Reported measurements

MnNiSb (MgAgAs type, F-43m, 12 atoms per cell) by measurement -> unit cell volume 206.9 Å³
FeSn (P6/mmm, 6 atoms per cell, powder X-ray diffraction) by measurement -> unit cell volume 108 Å³
Sb6Pb6S17 (P21212, Z = 2, diffraction) by measurement -> unit cell volume 1428 Å³
EuMnBi2 (tetragonal SrZnBi2 (SrMnBi2) structure type, I4/mmm, 16 atoms per cell, 173 K, single crystal x-ray diffraction) by measurement -> unit cell volume 461.1 Å³
GdBi2ClO4 (P4/mmm, 8 atoms per cell, diffraction) by measurement -> unit cell volume 134 Å³
InN (zincblende, F-43m, 8 atoms per cell) by measurement -> unit cell volume 122.8 Å³
PrZn (Pm-3m, Z = 1, diffraction) by measurement -> unit cell volume 50.33 Å³
LaCo2AsN (Cmcm, 20 atoms per cell, 300 K, powder X-ray diffraction) by measurement -> unit cell volume 294.7 Å³
TmAgSn (P-62m, 9 atoms per cell, polycrystal, X-ray diffraction) by measurement -> unit cell volume 202.8 Å³
ScN (Fm-3m, Z = 4, diffraction) by measurement -> unit cell volume 91.69 Å³
Sn (white, I41/amd, 4 atoms per cell) by measurement -> unit cell volume 108 Å³
Co (fcc (β), Fm-3m, 4 atoms per cell, 293 K) by measurement -> unit cell volume 44.74 Å³
TiS2 (hexagonal layered, P-3m1, Z = 1, powder) by measurement -> unit cell volume 57.32 Å³
RbSmSe2 (R-3m, hexagonal axes, 12 atoms per cell, 153 K, X-ray diffraction) by measurement -> unit cell volume 375.1 Å³
KH2AsO4 (tetragonal, I-42d, 32 atoms per cell, 300 K) by measurement -> unit cell volume 417 Å³
Sr3Al2Si3O12 (Ia-3d, 160 atoms per cell, diffraction) by measurement -> unit cell volume 1754 Å³